{"compound": "ZrCoGe", "space_group": "Pnma", "system": "uniaxial strain ∥ [010]: -1%", "method": "DFT (r2SCAN)", "largest Zr–ligand distance in the first coordination shell [Å]": 3.481, "average Poisson strain [%]": 0.321}
{"compound": "LaYSbBi", "space_group": "R3m", "system": "uniaxial strain ∥ [11-20]: +1%", "method": "hybrid DFT (HSE06)", "theoretical energy gap [eV]": 0.00}
{"compound": "C15 Laves phase TaV2", "method": "DFT (LDA)", "V/N [Å³ per atom]": 14.2, "experimental value": "volume = 15.29 Å³/atom (diffraction)"}
{"compound": "Ti2SnO6", "space_group": "Imma", "method": "r²SCAN+U", "heat of formation [eV atom⁻¹]": -2.81}
{"compound": "CuPF6", "space_group": "Fm-3m", "method": "r²SCAN + spin-orbit coupling", "valence-band spin splitting [meV]": 0.00, "linear spin-splitting coefficient for holes [eV Å]": 0.00, "conduction-band spin splitting [meV]": 0.00, "conduction-band spin-splitting coefficient α [eV Å]": 0.00}
{"compound": "MoWO5", "space_group": "I4mm", "method": "DFT (r2SCAN)", "C33 [GPa]": 146.0, "C44 [GPa]": 15.36, "isotropic Poisson ratio (VRH)": 0.351}
{"compound": "Bi25FeO40", "space_group": "P23", "method": "r²SCAN+U", "Bader partial charge averaged over Bi sites [e]": 1.90, "Bader partial charge averaged over Fe sites [e]": 1.76, "Bader partial charge averaged over O sites [e]": -1.23}
{"compound": "CsCuS", "space_group": "Cmcm", "method": "r²SCAN+rVV10", "heat of formation [eV atom⁻¹]": -0.89}
{"compound": "rhombohedral samarium oxyfluoride", "method": "DFT (r2SCAN)", "heat of formation [eV atom⁻¹]": -4.16}
{"compound": "BiPtTe", "space_group": "P213", "system": "(210) surface, ending in half a plane of Pt over BiTe", "method": "r²SCAN+rVV10", "E_vac − E_F [eV]": 4.45}
{"compound": "AgInGa2", "space_group": "P21/m", "method": "DFT (r2SCAN)", "real part of the dielectric function at 633 nm": -23, "imaginary part of the dielectric constant at a wavelength of 633 nm": 28}
{"compound": "RbCuIrBr6", "space_group": "C2", "method": "r²SCAN+rVV10", "copper site moment [Bohr magnetons]": 0.48, "iridium site moment [Bohr magnetons]": 0.09}
{"compound": "quartz (silica)", "space_group": "P3221", "system": "substitutional arsenic impurity at the silicon site complexed with the oxygen vacancy", "method": "DFT (r2SCAN)", "remark": "the host may rearrange around As_Si–v_O(+1)", "binding energy for As_{Si}^{•} + V_{O}^{×} → (As_{Si}–V_{O})^{•} (isolated defects minus complex) [eV]": 2.88}
{"compound": "ordered Al0.5In0.5SiS3", "space_group": "Cm", "system": "uniaxial strain ∥ [100]: +1.2%", "method": "HISS", "theoretical minimum direct energy gap [eV]": 2.871}
{"compound": "interface of AlAs1−xSbx (x = 0.5) with In0.1875Ga0.8125As0.5Sb0.5 on InP(110)", "method": "HSE06 + spin-orbit coupling", "conduction band offset ΔE_c (positive if lower in AlAs0.5Sb0.5) [eV]": -0.395, "valence band offset ΔE_v (positive if lower in In0.1875Ga0.8125As0.5Sb0.5) [eV]": -0.516, "theoretical energy gap of AlAs0.5Sb0.5 [eV]": 1.520, "theoretical energy gap of In0.1875Ga0.8125As0.5Sb0.5 [eV]": 0.609}
{"compound": "ScWN3", "space_group": "R3c", "method": "r²SCAN + spin-orbit coupling", "Seebeck coefficient α at 900 K without doping [uV/K]": -535}
{"compound": "amorphous Ge26Se57S17", "method": "r²SCAN+rVV10", "remark": "a learned potential made the glass", "ion-clamped dielectric constant": 5.88, "static dielectric constant ε_0": 7.73}
{"compound": "LiPaTiS4", "space_group": "Imma", "method": "DFT (r2SCAN)", "nearest-neighbour bond length d(Li–S) [Å]": 2.43, "nearest-neighbour bond length d(Ti–S) [Å]": 2.53, "nearest-neighbour bond length d(Pa–S) [Å]": 2.66}
{"compound": "K2Co(HPO3)2·2H2O", "space_group": "C2/m", "method": "r²SCAN+U shifted to the HSE06 gap", "n_∞": 1.56, "electronic dielectric constant": 2.45, "n at 589 nm": 1.58, "long-wavelength birefringence": 0.037, "589 nm birefringence": 0.038, "Abbe number": 64}
{"compound": "Ag2PbIrCl8", "space_group": "P2/m", "method": "hybrid DFT (HSE06)", "max abs(m) in Ir atomic spheres [Bohr magnetons]": 0.25, "max abs(m) in Ag atomic spheres [Bohr magnetons]": 0.11, "max abs(m) in Cl atomic spheres [Bohr magnetons]": 0.10}
{"compound": "GaAl2VO6", "space_group": "R3", "system": "at 300 K", "method": "r²SCAN+U", "50% thermal conductivity accumulation frequency [cm⁻¹]": 97, "90% thermal conductivity accumulation frequency [cm⁻¹]": 235}
{"compound": "FeGaO3 (gallium ferrite)", "space_group": "P1", "method": "r²SCAN+U", "energy above the convex hull [meV atom⁻¹]": 15, "density ρ [g/cm3]": 5.51, "experimental value": "FeGaO3 (Pna21): density = 5330 kg/m³"}
{"compound": "AgPdV2S4", "space_group": "P-3m1", "method": "DFT (r2SCAN)", "remark": "metallic, and in good metals electrons carry most of the heat", "Pugh's ratio B/G": 1.90, "speed of longitudinal sound waves [km/s]": 4.96, "shear-wave speed c_s [km/s]": 2.76, "average speed of sound [km/s]": 3.07, "Debye temperature [K]": 358, "minimum phonon thermal conductivity [W/m-K]": 0.89}
{"compound": "Ta6CuP2", "space_group": "P-62m", "method": "PET-MAD-S 1.6 (machine-learned potential)", "remark": "without LO-TO splitting", "ω_max(Γ) [cm⁻¹]": 347}